| compound | symmetry | system | observed | theory | remark | result |
|---|---|---|---|---|---|---|
| Ni₂PtSi₄ | R-3m | - | - | r²SCAN | without LO-TO splitting | highest phonon wavenumber at q = 0 (without LO–TO splitting) 386 cm-1 |
| La₄PdO₇ | C2/m | neutral vacancy on the Pd sublattice, in the palladium-rich limit | - | r²SCAN | Another defect let the crystal relax to a form that is 3 meV per atom lower, so the crystal is unstable at 0 K | energy of formation 1.9 eV |
| KMnThSe₄ | P2₁/m | - | - | r2SCAN+rVV10 | - | average Bader charge of K 0.82 e; average Bader charge of Mn 1.02 e; average Bader charge of Th 2.22 e; average Bader charge of Se -1.01 e |
| Li₂Tl₂MgF₆ | R-3m | - | - | r²SCAN | - | electron mass m* in the basal (ab) plane 0.74 mₑ; electron effective mass along c 0.55 mₑ |
| Sc₆InBi | P4/mmm | - | - | r²SCAN | - | ρλ along the worst axis 31.4 ×10⁻¹⁶ Ω m²; current spin polarisation P 2 % |
| NaTl₂InBr₄ | P2/m | - | - | GGA-PBEsol | - | calculated smallest valence-to-conduction band gap at the same k-point 1.244 eV |
| Sr2CoTaO6 | Fm-3m | - | - | r2SCAN+U | - | splitting of the top two valence bands 0.00 eV |
| half-Heusler HfIrAs | F-43m | - | - | r²SCAN | - | absorption cross section per unit volume of a small sphere in water from 400 to 700 nm 4.3 μm²/μm³; absorption cross section per unit volume of a small sphere in water from 700 to 1350 nm 1.4 μm²/μm³ |
| Na₂Cu₄S₃ | C2/m | vacancy on the S sublattice, 4i site at (0.35, 0, 0.46), under the growth conditions most favorable for the defect | - | r2SCAN with HSE06 band edges | further charges may be stable | defect formation energy at mid-gap 1.60 eV |
| AgHg₂O₂(NO₃) | Pnma | - | - | r2SCAN+rVV10 | - | ΔE_hull 0.0 meV per atom; cohesion energy 3.04 eV/atom; crystallographic density Dx 7.94 g/cm³; formation energy per atom including spin-orbit coupling -0.402 eV/atom |
| a-NdTaO₄ in contact with GaN | - | - | - | r²SCAN | a learned potential made the glass | density ρ of the insulating film 7.348 g/cm³; electronic dielectric constant of the gate insulator 4.056 |
| Li₂HgGeTe₄ | I-42m | temperature: 600, bands: hse06, carriers: electrons, doping: 19 | - | AMSET without the carriers' screening of phonons (r2SCAN's bands fitted to HSE06's, with spin-orbit coupling) | - | n-type Seebeck coefficient S (10¹⁹ cm⁻³, 600 K, AMSET) -274 μV/K; AMSET power factor at 600 K and optimal electron doping 11.4 μW/(cm K²); n-type PF_max at 600 K (AMSET, best axis) 12.6 μW/(cm K²); thermoelectric power factor (PF) anisotropy ratio, best/worst axis, with electron doping optimised for the best axis (AMSET, T = 600 K) 1.4; peak n-type ZT at 600 K with an assumed lattice thermal conductivity 0.49 |
| YbCuGe | P63/mmc | - | - | r²SCAN | - | Vzz at the Cu nucleus 5.36 ×10²¹ V/m²; (Vxx − Vyy)/Vzz at the Cu site 0.01; magnitude of CQ(Cu) 28.5 MHz; highest-frequency Cu NQR line 14.3 MHz; Vzz at the Ge nucleus 2.30 ×10²¹ V/m²; (Vxx − Vyy)/Vzz at the Ge site 0.03 |
| RbAu4In2 | I4/mcm | - | - | r²SCAN | - | occupation n_5p per In atom 2.3; occupied In 5p band centre relative to EF -3.39 eV |
| NaMgBO3 | C2/c | - | - | a hybrid's calculation of manganese's light (HSE06 ΔSCF on r2SCAN+U's structure, scaled to measurement) | - | luminescence energy of divalent manganese 1.708 eV |
| YScNi2Sb2 | Pm | - | - | r²SCAN | - | ΔE_hull 14 meV per atom; cohesion energy 4.73 eV/atom; crystallographic density Dx 6.86 g/cm³; formation energy per atom including spin-orbit coupling -0.972 eV/atom |
| BiIn₂Se₄ | P4/nnc | - | - | r2SCAN+rVV10 | - | electron effective mass 0.36 mₑ |
| Pd₃Au₁₂In | P4/mmm | - | - | r²SCAN | - | average interband ε₂ between 800 and 2500 nm 29 |
| LiP | P2₁/c | hole carriers | - | HSE06 with spin–orbit coupling | - | (PF/τ)_max (300 K) 12 ×10¹⁰ W/(m K² s); (PF/τ)_max (600 K) 36 ×10¹⁰ W/(m K² s); (PF/τ)_max (900 K) 56 ×10¹⁰ W/(m K² s) |
| ZrS2 | R-3m | - | - | r2SCAN with spin–orbit coupling | The undoped crystal's own electrons and holes change the coefficient by 10 μV/K or more up to 10¹⁸ per cm³ at 900 K, and the second set's often at heavier doping and lower temperature too. Those values hang on the gap, and on giving electrons and holes the same relaxation time. r2SCAN usually makes a gap too narrow. HSE06 gives these bands a gap of 1.62 eV | σaa/τ at zero doping and T = 600 K 0.00023 ×10¹⁸ per Ω m s; σaa/τ at zero doping and T = 900 K 0.017 ×10¹⁸ per Ω m s; relaxation-time-normalized electrical conductivity of the undoped crystal parallel to the c axis at 600 K 0.00027 ×10¹⁸ per Ω m s; relaxation-time-normalized electrical conductivity of the undoped crystal parallel to the c axis at 900 K 0.016 ×10¹⁸ per Ω m s |
| Ca₂RhAl₃ | R-3m | - | - | r²SCAN | - | imaginary part of the interband dielectric function at 3 eV 9.0; imaginary part of the interband dielectric function at 5 eV 6.9 |
| Ca5AuIn4 | P4/mmm | - | - | r²SCAN | - | energy width ΔE of the hyperbolic window 0.00 eV; average interband ε₂ between 800 and 2500 nm 20 |
| C8H11N3O4Zn | P-1 | - | - | r2SCAN+rVV10 | - | Vzz at the Zn nucleus 2.98 ×10²¹ V/m²; (Vxx − Vyy)/Vzz at the Zn site 0.17; magnitude of CQ(Zn) 8.80 MHz; highest-frequency Zn NQR line 2.62 MHz |
| Zr2GeAs3 | P-4m2 | - | - | r²SCAN | - | formation energy from the elements -0.9 eV/atom |
| SrIn2GeSi | P3m1 | - | - | r²SCAN | - | 4d-projected local density of states at the Fermi level per eV per strontium atom 0.036; 5s-projected local density of states at the Fermi level per eV per indium atom 0.027; 5p-projected local density of states at the Fermi level per eV per indium atom 0.025; 4s-projected local density of states at the Fermi level per eV per germanium atom 0.007; 4p-projected local density of states at the Fermi level per eV per germanium atom 0.12; 3p-projected local density of states at the Fermi level per eV per silicon atom 0.10 |
| In₅GaSb₆ | C222 | +1% (010) biaxial strain | - | r²SCAN | - | strain energy per atom 1.170 meV per atom; mean in-plane stress σ∥ (positive = tensile) 0.576 GPa |
| Zr₄InGe₇ | I-4m2 | - | - | r²SCAN | - | volume per atom 19 Å3/atom |
| RbH5P2O8 | C2/c | - | - | r²SCAN | - | occupation n_2p per O atom 5.0; oxygen 2p band centre (filled states only, valence band top at zero) -2.58 eV |
| Cr₂O₃ | R-3c | - | formation enthalpy = -1128.4 kJ/mol, or -2.339 eV/atom (hexagonal, 298 K) | GGA-PBEsol | - | formation energy from the elements -2.0 eV/atom |
| Heusler ScCu₂Al | - | - | - | GGA-PBEsol | - | frequency of the lowest Γ-point optical mode (negative values denote imaginary frequencies) 119.7 cm-1; electron-phonon interaction constant lambda 0.305; electron mean free path λ (300 K) 9.540 nm |
| Ti2PdPt2 | P4/mbm | - | - | r²SCAN | - | volume per atom 16 Å3/atom |
| LaMgAuSn | F-43m | - | - | r²SCAN | - | occupation n_5s per Sn atom 1.5; occupied Sn 5s band centre relative to EF -7.38 eV; occupation n_5p per Sn atom 3.2; occupied Sn 5p band centre relative to EF -2.19 eV |